crystal	symmetry	case	experimental value	method	volume per atom [A^3/atom]
Cu2FeS4	P-42m	-	-	DFT (PBE)	22.9
delafossite copper gallium oxide	R-3m	-	volume = 11.32 Å³/atom (diffraction)	vdW-DF-cx	11.2
Sc(SCN)S	P4/nmm	-	-	r²SCAN+rVV10	20.5
ScInN2	P-4m2	-0.5% (001) biaxial strain	-	DFT (PBE)	15.3
AuIn2	Fm-3m	-	volume = 22.91 Å³/atom (diffraction)	r2SCAN meta-GGA	23.7
xenotime-type lutetium phosphate	-	-	volume = 11.44 Å³/atom (298 K, diffraction)	DFT (PBE)	11.9
CrB-type niobium monoboride	-	uniaxial [010] strain of -1%	unstrained NbB (Cmcm): volume = 11.39 Å³/atom (diffraction)	SevenNet-0 (machine-learned potential)	11.5
Tl2TiBr6	I4/m	-	-	r²SCAN+rVV10	29.7